{"formula": "tetragonal Tl₂HfI₅Cl", "sg": "I4mm", "xc": "r2SCAN+rVV10", "calculated smallest direct gap including spin–orbit coupling (SOC) [eV]": 1.74}
{"formula": "monoclinic RbThTe₂Cl", "sg": "P2₁/m", "xc": "r2SCAN+rVV10", "calculated smallest direct gap including spin–orbit coupling (SOC) [eV]": 1.90}
{"formula": "tetragonal Cs₂US₄", "sg": "I4/mmm", "xc": "r2SCAN+rVV10", "calculated smallest direct gap including spin–orbit coupling (SOC) [eV]": 0.39}
{"formula": "rhombohedral CdPtF₆", "sg": "R3̄", "xc": "DFT (r2SCAN)", "calculated smallest direct gap including spin–orbit coupling (SOC) [eV]": 2.68}
{"formula": "trigonal SrHgZnF₆", "sg": "P3̄1c", "xc": "DFT (r2SCAN)", "calculated smallest direct gap including spin–orbit coupling (SOC) [eV]": 3.37}
{"formula": "CaPbHgCl6", "sg": "P-31c", "xc": "r2SCAN+rVV10", "calculated smallest direct gap including spin–orbit coupling (SOC) [eV]": 2.74}
{"formula": "Hf3Pt3As4", "sg": "I-43d", "xc": "DFT (r2SCAN)", "calculated smallest direct gap including spin–orbit coupling (SOC) [eV]": 1.40}
{"formula": "monoclinic K₄MgZnSn₂", "sg": "C2/m", "xc": "DFT (r2SCAN)", "calculated smallest direct gap including spin–orbit coupling (SOC) [eV]": 0.72}
{"formula": "triclinic C₁₀H₁₆Br₃HgN", "sg": "P1̄", "xc": "r2SCAN+rVV10", "calculated smallest direct gap including spin–orbit coupling (SOC) [eV]": 3.22}
{"formula": "orthorhombic BiSBr", "sg": "Pnma", "measured": "BiSBr (Pnma): smallest direct gap = 2.25 eV (nanostructure, optical absorption)", "xc": "r2SCAN+rVV10", "calculated smallest direct gap including spin–orbit coupling (SOC) [eV]": 1.54}
{"formula": "Cd2Sb2O7", "sg": "Imma", "xc": "DFT (r2SCAN)", "calculated smallest direct gap including spin–orbit coupling (SOC) [eV]": 1.51}
{"formula": "tetragonal KLa₅Te₈", "sg": "I4̄", "xc": "r2SCAN+rVV10", "calculated smallest direct gap including spin–orbit coupling (SOC) [eV]": 1.26}